{"formula": "BaY", "sg": "P63/mmc, no. 194", "xc": "r2SCAN meta-GGA", "volume [Å^3/atom]": 43}
{"formula": "Sc2NiTl", "sg": "P4/mmm, no. 123", "xc": "DFT-LDA", "volume [Å^3/atom]": 18}
{"formula": "Cs2GeBr4", "sg": "I4/mmm, no. 139", "xc": "r2SCAN meta-GGA", "volume [Å^3/atom]": 39}
{"formula": "Y2Bi", "sg": "Pnma, no. 62", "xc": "r²SCAN+rVV10", "volume [Å^3/atom]": 30}
{"formula": "CaSc2Pt3", "sg": "P4/mmm, no. 123", "xc": "N12", "volume [Å^3/atom]": 18}
{"formula": "Li2ZnGeSe4", "sg": "I-42m", "xc": "DFT (PBEsol)", "volume [Å^3/atom]": 23, "expt.": "Li2ZnGeSe4 (Pc): volume 23.15 Å³/atom (296 K, diffraction)"}
{"formula": "Ti6O", "sg": "P-31m, no. 162", "xc": "r²SCAN-L", "volume [Å^3/atom]": 15, "expt.": "volume 15.43 Å³/atom (diffraction)"}
{"formula": "Sc2In2N", "sg": "R-3m, no. 166", "xc": "r2SCAN meta-GGA", "volume [Å^3/atom]": 19}
{"formula": "La6VN", "sg": "P21/m, no. 11", "xc": "r2SCAN meta-GGA", "volume [Å^3/atom]": 31}
{"formula": "HfMo3C2N2", "sg": "R-3m, no. 166", "xc": "PET-OMat-S (machine-learned potential)", "volume [Å^3/atom]": 11}
{"formula": "CuV2O6", "sg": "P-1", "xc": "r²SCAN+U", "volume [Å^3/atom]": 12}
{"formula": "Mn2CoPo3", "sg": "P63/mcm", "xc": "r2SCAN meta-GGA", "volume [Å^3/atom]": 25}
{"formula": "TiIrGe", "sg": "P-6m2, no. 187", "xc": "AM05", "volume [Å^3/atom]": 15}
{"formula": "Ca2Au4GaGe3", "sg": "P-4m2, no. 115", "case": "+0.5% [001] uniaxial strain", "xc": "r2SCAN meta-GGA", "volume [Å^3/atom]": 20}
{"formula": "MgAgBi", "sg": "F-43m, no. 216", "xc": "r²SCAN+rVV10", "volume [Å^3/atom]": 24}
{"formula": "PbSi3C3Sn", "sg": "Pm, no. 6", "xc": "DFT (PBEsol)", "volume [Å^3/atom]": 16}
{"formula": "In2Al4As3Sb3", "sg": "P3m1, no. 156", "xc": "HSE06 hybrid DFT", "volume [Å^3/atom]": 28}
{"formula": "Nd5Mg41", "sg": "I4/m", "xc": "r2SCAN meta-GGA", "volume [Å^3/atom]": 24}
{"formula": "Fr4SnTe4", "sg": "P-43m", "xc": "r²SCAN+rVV10", "volume [Å^3/atom]": 51}
{"formula": "CsBa3(CN2)(N3)F4", "sg": "P-42m", "xc": "r²SCAN+rVV10", "volume [Å^3/atom]": 19}
{"formula": "Mo3Rh2Ir3", "sg": "Immm", "xc": "r2SCAN meta-GGA", "volume [Å^3/atom]": 14}
{"formula": "V6O13", "sg": "C2/m, no. 12", "xc": "r²SCAN+U", "volume [Å^3/atom]": 11, "expt.": "volume 11.49 Å³/atom (diffraction)"}
{"formula": "Sc(NH3)2Br3", "sg": "P-1, no. 2", "xc": "r²SCAN+rVV10", "volume [Å^3/atom]": 15, "expt.": "volume 15.60 Å³/atom (293 K, diffraction)"}
{"formula": "BaAu2As2", "sg": "P21/m, no. 11", "xc": "r2SCAN meta-GGA", "volume [Å^3/atom]": 23}
{"formula": "YOI", "sg": "R-3m, no. 166", "case": "(0001)-plane biaxial strain: +1.2%", "xc": "r²SCAN+D3(BJ)", "volume [Å^3/atom]": 24}
{"formula": "CuNiV4O12", "sg": "P-1, no. 2", "xc": "r²SCAN+U", "volume [Å^3/atom]": 11}
{"formula": "Y3Ru2ZnN", "sg": "Fd-3m, no. 227", "xc": "r2SCAN meta-GGA", "volume [Å^3/atom]": 18}
{"formula": "Al4Cr2O9", "sg": "P-3c1, no. 165", "xc": "r²SCAN+U", "volume [Å^3/atom]": 9}
{"formula": "CeVO4", "sg": "I41/amd", "xc": "HSEsol", "volume [Å^3/atom]": 14, "expt.": "volume 14.83 Å³/atom (diffraction)"}
{"formula": "Pb5SnS6", "sg": "C2/m", "xc": "DFT (PBEsol)", "volume [Å^3/atom]": 25}
{"formula": "Al3AsSb2", "sg": "P3m1", "case": "-2.4% biaxial strain in the (0001) plane", "xc": "MS0", "volume [Å^3/atom]": 27}
{"formula": "Pb2TmPaS6", "sg": "R3, no. 146", "xc": "r²SCAN+rVV10", "volume [Å^3/atom]": 26}